Calculated properties

Y2IrPtGa4 (Amm2) | r²SCAN | E_hull: 14 meV atom⁻¹ | cohesive energy: 4.98 eV atom⁻¹ | DOS at EF: 0.47 per eV per atom | unenhanced Sommerfeld coefficient γ: 8.88 mJ/(mol K²) | density: 9.57 g/cc | formation enthalpy with spin-orbit coupling: -0.920 eV atom⁻¹
Sm₅Ru₁₉P₁₂ (P-62m) | r²SCAN | E_hull: 0.0 meV atom⁻¹ | DOS at EF: 0.44 per eV per atom | unenhanced Sommerfeld coefficient γ: 37.1 mJ/(mol K²) | density: 9.37 g/cc
ZrW₂CrC₄ (R3m) | PBEsol+DMFT | Sommerfeld coefficient γ: 40.552 mJ/(mol K²)
NiSe₂ (Pnma), double counting: fixed, bands: r2scan, kelvin: 600 | r2SCAN+DMFT at 600 K with a fixed double counting, paramagnetic | DMFT gap in the paramagnetic phase: 0.0 eV | DMFT quasiparticle mass enhancement m*/mb: 1.33 | Sommerfeld coefficient γ per formula unit from DMFT: 4.9 mJ/(mol K²) | maximum persistent local magnetic moment along one axis in the paramagnetic state (DMFT): 0.22 μB | largest unscreened (instantaneous) local moment along one axis within DMFT: 1.10 μB; vs expt.: NiSe2 (Pa-3): Sommerfeld coefficient = 8.49 mJ/(mol K²) (by heat capacity)
Ba5SrPd4 (C2/m) | r²SCAN | E_hull: 53 meV atom⁻¹ | cohesive energy: 3.30 eV atom⁻¹ | DOS at EF: 0.46 per eV per atom | unenhanced Sommerfeld coefficient γ: 10.9 mJ/(mol K²) | density: 5.03 g/cc
CaPdS₂O (Cmcm) | PBEsol+DMFT | Sommerfeld coefficient γ: 9.175 mJ/(mol K²)
Pd₃Pt₁₂Cu (P4/mmm) | r²SCAN | E_hull: 1 meV atom⁻¹ | cohesive energy: 5.33 eV atom⁻¹ | DOS at EF: 1.42 per eV per atom | unenhanced Sommerfeld coefficient γ: 53.6 mJ/(mol K²) | density: 18.88 g/cc | formation enthalpy with spin-orbit coupling: -0.057 eV atom⁻¹
YbPdP (I41md) | r²SCAN | E_hull: 20 meV atom⁻¹ | cohesive energy: 4.39 eV atom⁻¹ | DOS at EF: 1.14 per eV per atom | unenhanced Sommerfeld coefficient γ: 8.10 mJ/(mol K²) | density: 9.00 g/cc | formation enthalpy with spin-orbit coupling: -1.236 eV atom⁻¹